DFT results

compound & symmetry & system & measured & method & remark & result \\
\hline
silver nickel oxide AgNi$_2$O$_4$ & R-3m & - & - & r2SCAN+U & - & bulk resistivity times mean free path along the axis where the product is largest 30.4 ×10⁻¹⁶ Ω m²; degree of transport spin polarisation 100 % \\
Sc2Os3Si & P63/mmc & (10-11) surface & - & r²SCAN & - & surface energy γ 2.13 J/m^2 \\
B$_2$C$_2$Ce & P4/mbm & - & - & r²SCAN & - & occupied C 2p band centre relative to E$_F$ -5.10 eV \\
Ni2ScSbO6 & R3 & (11-20) surface, ending in O over 2 O and, on the other side, ending in O over O, O and Ni2ScSb & - & r2SCAN+U & - & average surface energy 1.78 J/m^2; E − E$_{VBM}$ of occupied surface states 0.92 eV; bulk CBM minus lowest unoccupied surface-state energy 1.09 eV; average tensile surface stress (τ$_{11}$ + τ$_{22}$)/2 0.9 N/m \\
palladium lead phosphide Pd$_7$PbP$_2$ & I4/mmm & - & - & MS-B86bl & doubtful & electronic density of states near the Fermi level (within about 0.2 eV) 0.424 states/eV per atom \\
intermetallic MgLa$_2$Y & C2/m & - & - & PBEsol & doubtful: it relaxed to a cell whose proportions differ from the given one's by over 8% & E$_f$ -0.03 eV per atom \\
P42/nmc ZrO2(100) on Pnma BeAl2O4(101) & - & - & - & r2SCAN+rVV10 with HSE06 band edges & - & ΔE$_v$ (ZrO$_2$ relative to BeAl$_2$O$_4$) 0.59 eV; ΔE$_c$ (ZrO$_2$ relative to BeAl$_2$O$_4$) -2.13 eV \\
As$_2$Cu$_3$In$_5$Se$_6$ & I-43m & - & - & HSE06 & - & calculated minimum vertical gap between the valence and conduction bands 0.70 eV \\
kesterite-type copper zinc germanium sulfide & - & - & Cu2ZnGeS4 (I-42m): Debye temperature 340 K (polycrystal, from elastic constants, from ultrasonic pulse-echo speeds of sound) & PET-MAD-S 1.6 (machine-learned potential) & - & elastic stiffness constant C$_{44}$ 45.80 GPa; ν$_{VRH}$ 0.314; longitudinal sound speed in the polycrystalline material 5.190 km s⁻¹; polycrystalline transverse sound velocity 2.704 km s⁻¹; θ$_D$ from the mean sound velocity 340.2 K \\
ceria (cerium dioxide) & - & zirconium substitutional on cerium (Zr$_{Ce}$) & - & r2SCAN with HSE06 band edges & - & number of unpaired electrons (q = +4) 0.00; number of unpaired electrons (q = +3) 1; number of unpaired electrons (q = +2) 0.00; number of unpaired electrons (q = 0) 0.00 \\
intermetallic Ir$_3$Au & Cmmm & - & - & PBEsol & - & calculated energy band gap 0.00 eV \\
zincblende gallium arsenide & - & - & band gap 1.43 eV (sphalerite, at Γ) & HSE06 & - & calculated energy band gap 1.45 eV \\